First-principles data

We ran r2SCAN and r2SCAN+rVV10 on ordered Ga₀.₂Al₀.₈Sb (Imm2, no. 44) and found that its refractive index na (E ∥ a) is 3.315, its n (E ∥ b) is 3.298 and its n (E ∥ c) is 3.303.
When Rb2PmBiS4 (P2/m) is calculated with r2SCAN+rVV10, the average QTAIM atomic volume of Rb is 27.6 Å³, the average QTAIM atomic volume of Pm is 18.7 Å³, the average QTAIM atomic volume of Bi is 22.4 Å³ and the average QTAIM atomic volume of S is 32.9 Å³.
When Y₂Ru₃Sn₅ (Ibam, no. 72) is calculated with r²SCAN, the ⟨q_Bader⟩(Y) is 1.70 e, the ⟨q_Bader⟩(Ru) is -0.99 e and the ⟨q_Bader⟩(Sn) is -0.08 e.
When LaSn₃(110) on SiGe(110) is calculated with r2SCAN+rVV10 with HSE06 band edges (remark: this method failed a lab check: a barrier's change between two metals on one substrate), the electron barrier height is 0.82 eV and the hole barrier height is 0.18 eV.
We ran r²SCAN on Ba₈CuGa₂ (C2/m, no. 12) and found that its DOS at the Fermi level is 0.63 per eV per atom.
We ran r2SCAN+U on Ba₂LaFe₂O₆F (P4/nmm, no. 129) and found that its E_form is -2.86 eV per atom.
When Ir3Si4 (Pnma) (at 600 K) is calculated with r²SCAN (remark: metallic, and in good metals electrons carry most of the heat; the lattice part leaves out scattering by electrons, so may be too high), the a-axis lattice thermal conductivity of a single 100 nm grain is 2.7 W/(m K), the intragrain lattice thermal conductivity along b for a grain size of 100 nm is 3.7 W/(m K) and the intragranular κ_lat along the c axis (grain size 100 nm) is 3.0 W/(m K).
When Ce2O3 (P-3m1) is calculated with PBEsol, the volume is 14.8 A^3/atom. Measurements on Ce2O3 (P321) find a volume of 15.80 Å³/atom (diffraction).